{"formula": "ZnGeTeO6", "sg": "P312, trigonal", "xc": "PBE", "volume [Å³/atom]": 11.3}
{"formula": "fcc palladium", "case": "uniaxial [001] strain of -1.2%", "xc": "GFN1-xTB (tight binding)", "volume [Å³/atom]": 15.8, "measured": "unstrained Pd (Fm-3m): volume = 14.71 Å³/atom (diffraction)"}
{"formula": "KVMoF6", "sg": "P4/nmm", "xc": "r²SCAN+U", "volume [Å³/atom]": 15.7}
{"formula": "Hg2ZnCl4", "sg": "Pnma, orthorhombic", "xc": "r²SCAN+rVV10", "volume [Å³/atom]": 29.5}